Computed values

Be2Si2P3As (C2) was studied in PET-OMAD-S (machine-learned potential), where its formation energy equals -0.34 eV/atom. tetragonal FeSrBa2S6 (No. 87) was studied in OFR2 (remark: doubtful: it includes the strain energy of another functional's geometry), where its formation energy equals -1.29 eV/atom. Within RPA, half-Heusler SnPtHf (on the r2SCAN structure) (remark: from white Sn) is found to have a formation energy of -1.06 eV/atom. rhombohedral HgCdPb2S3Se (No. 160) (1 + 1 superlattice) was studied in PBEsol, where its formation energy equals -0.40 eV/atom. triclinic TaGa2Te5 (No. 2) was studied in r2SCAN+rVV10, where its formation energy equals -0.34 eV/atom. trigonal Sn4InNi2Au (No. 164) was studied in MACE-MPA-0 (machine-learned potential), where its formation energy equals -0.17 eV/atom. trigonal SnMgSe (No. 164) was studied in r2SCAN+rVV10, where its formation energy equals -0.91 eV/atom. L10 titanium aluminide was studied in r2SCAN, where its formation energy equals -0.45 eV/atom. In experiments on it, the formation enthalpy is -72.7 kJ/mol.